First-principles data

- Y3Pt5 (space group Cmcm): r2SCAN formation energy relative to the convex hull 9 meV atom⁻¹, cohesive energy (E_coh) 6.34 eV per atom, density of states at the Fermi energy 0.35 per eV per atom, bare electronic specific heat coefficient γ 6.56 mJ/(mol K²), density ρ 13.1 g/cm³, ΔEf with SOC -1.194 eV per atom
- ZnNiF5 (space group C2/c, #15): r²SCAN+U Cv(50 K) 29.4 J/(mol K), Cv(100 K) 71.4 J/(mol K), Cv(200 K) 122.5 J/(mol K), Cv(298 K) 144.9 J/(mol K), Cv(600 K) 165.9 J/(mol K), Cv(1000 K) 171.5 J/(mol K)
- ZrNi12B6 (space group R-3m, #166): r2SCAN formation energy relative to the convex hull 50 meV atom⁻¹, cohesive energy (E_coh) 5.52 eV per atom, density of states at the Fermi energy 0.53 per eV per atom, bare electronic specific heat coefficient γ 23.8 mJ/(mol K²), density ρ 7.82 g/cm³
- ScMg8 (space group I4/mmm, #139): r2SCAN formation energy relative to the convex hull 10 meV atom⁻¹, cohesive energy (E_coh) 1.97 eV per atom, density of states at the Fermi energy 0.49 per eV per atom, bare electronic specific heat coefficient γ 10.44 mJ/(mol K²), density ρ 1.94 g/cm³
- orthorhombic CdP2: r2SCAN softest optical mode frequency at q = 0 (negative if unstable) 57.61 cm-1, mean coefficient of linear thermal expansion at T = 300 K 6.399 10⁻⁶/K, heat-capacity-weighted average of the mode Grüneisen parameters at 300 K 0.774, Cp at 300 K 65.85 J/(mol K), entropy S at T = 298.15 K 88.14 J/(mol K) [lab value: CdP2 (P43212): heat capacity 68.19 J/(mol K) (300 K)]
- YbRh (space group Pm-3m): r2SCAN formation energy relative to the convex hull 0.0 meV atom⁻¹, cohesive energy (E_coh) 4.43 eV per atom, density of states at the Fermi energy 1.82 per eV per atom, bare electronic specific heat coefficient γ 8.56 mJ/(mol K²), density ρ 12.07 g/cm³, ΔEf with SOC -0.748 eV per atom
- Sr2MgAg3Ge4 (space group P-4m2, #115): r2SCAN formation energy relative to the convex hull 81 meV atom⁻¹, cohesive energy (E_coh) 3.28 eV per atom, density of states at the Fermi energy 0.37 per eV per atom, bare electronic specific heat coefficient γ 8.8 mJ/(mol K²), density ρ 6.12 g/cm³
- NiSbAs (space group Pmn2_1, #31): r²SCAN+rVV10, harmonic, at constant volume harmonic vibrational heat capacity at 298 K calculated with r2SCAN 70.2 J/(mol K)
- U2NiSb4 (space group P-4m2): r²SCAN+rVV10 formation energy relative to the convex hull 0.0 meV atom⁻¹, cohesive energy (E_coh) 4.59 eV per atom, density of states at the Fermi energy 0.49 per eV per atom, bare electronic specific heat coefficient γ 8.12 mJ/(mol K²), density ρ 9.84 g/cm³, ΔEf with SOC -0.575 eV per atom
- BaCo2Ge (space group P63/mmc), at 6 GPa: PBEsol+DMFT electronic specific heat coefficient Cel/T 16.484 mJ/(mol K²)
- Y2Pd9Sn (space group P4/mmm, #123): r2SCAN formation energy relative to the convex hull 5 meV atom⁻¹, cohesive energy (E_coh) 4.78 eV per atom, density of states at the Fermi energy 0.33 per eV per atom, bare electronic specific heat coefficient γ 9.5 mJ/(mol K²), density ρ 10.34 g/cm³, ΔEf with SOC -0.745 eV per atom
- FeIr2Zn (space group P4/mmm, #123): PBEsol+DMFT (remark: not the ground state) electronic specific heat coefficient Cel/T 26.716 mJ/(mol K²)
- TiF (space group R-3m): r²SCAN+rVV10 formation energy relative to the convex hull 0.0 meV atom⁻¹, cohesive energy (E_coh) 5.42 eV per atom, density of states at the Fermi energy 0.26 per eV per atom, bare electronic specific heat coefficient γ 1.22 mJ/(mol K²), density ρ 4.29 g/cm³
- CuScOS (space group R-3m, #166): r2SCAN vibrational entropy at 50 K 8.0 J/(mol K), vibrational entropy at 100 K 28.0 J/(mol K), vibrational entropy at 200 K 69.2 J/(mol K), vibrational entropy at 298 K 101.2 J/(mol K), vibrational entropy at 600 K 165.2 J/(mol K), vibrational entropy at 1000 K 215.2 J/(mol K)
- Sc4Ni2RhZn (space group R-3m, #166): r2SCAN formation energy relative to the convex hull 17 meV atom⁻¹, cohesive energy (E_coh) 4.63 eV per atom, density of states at the Fermi energy 0.59 per eV per atom, bare electronic specific heat coefficient γ 11.20 mJ/(mol K²), density ρ 5.83 g/cm³
- amorphous Fe66B29C5: r2SCAN (remark: a learned potential made the glass) phonon entropy Sph (T = 300 K) 2.61 k_B per atom, zero-point energy per atom 58.3 meV atom⁻¹
- ScZrSe2 (space group Imm2): r2SCAN formation energy relative to the convex hull 80 meV atom⁻¹, cohesive energy (E_coh) 5.31 eV per atom, density of states at the Fermi energy 0.33 per eV per atom, bare electronic specific heat coefficient γ 3.16 mJ/(mol K²), density ρ 6.00 g/cm³
- Mo4InC2As (space group P-6m2): PBEsol+DMFT electronic specific heat coefficient Cel/T 13.320 mJ/(mol K²)
- CaMg14Al (space group Amm2, #38): r2SCAN formation energy relative to the convex hull 55 meV atom⁻¹, cohesive energy (E_coh) 1.84 eV per atom, density of states at the Fermi energy 0.44 per eV per atom, bare electronic specific heat coefficient γ 16.8 mJ/(mol K²), density ρ 1.83 g/cm³
- Cr2GaC (space group R3m, #160): r2SCAN formation energy relative to the convex hull 31 meV atom⁻¹, cohesive energy (E_coh) 4.43 eV per atom, density of states at the Fermi energy 0.45 per eV per atom, bare electronic specific heat coefficient γ 4.20 mJ/(mol K²), density ρ 6.76 g/cm³ [lab value: Cr2GaC (Cr2AlC type, P63/mmc): Sommerfeld coefficient 20.248 mJ/(mol K²) (specific heat); Cr2GaC (P63/mmc): density 6.81 g/cm³ (theoretical density from lattice parameters)]
- CuBe3AlO5 (space group R3m): r²SCAN, harmonic, at constant volume harmonic vibrational heat capacity at 298 K calculated with r2SCAN 146 J/(mol K)
- SrC2-II: PBEsol softest optical mode frequency at q = 0 (negative if unstable) 54.41 cm-1, mean coefficient of linear thermal expansion at T = 300 K 12.90 10⁻⁶/K, heat-capacity-weighted average of the mode Grüneisen parameters at 300 K 0.968, Cp at 300 K 62.34 J/(mol K), entropy S at T = 298.15 K 83.40 J/(mol K)
- Pt3Ga (space group I4/mcm, #140): r2SCAN formation energy relative to the convex hull 0.0 meV atom⁻¹, cohesive energy (E_coh) 5.45 eV per atom, density of states at the Fermi energy 0.53 per eV per atom, bare electronic specific heat coefficient γ 5.04 mJ/(mol K²), density ρ 18.16 g/cm³, ΔEf with SOC -0.444 eV per atom [lab value: Pt3Ga (Pm-3m): formation enthalpy -165 kJ/mol (powder, direct synthesis calorimetry at 1373 K)]
- SrMgSn3 (space group I-4m2, #119): r2SCAN formation energy relative to the convex hull 104 meV atom⁻¹, cohesive energy (E_coh) 2.99 eV per atom, density of states at the Fermi energy 0.44 per eV per atom, bare electronic specific heat coefficient γ 5.15 mJ/(mol K²), density ρ 5.22 g/cm³, ΔEf with SOC -0.337 eV per atom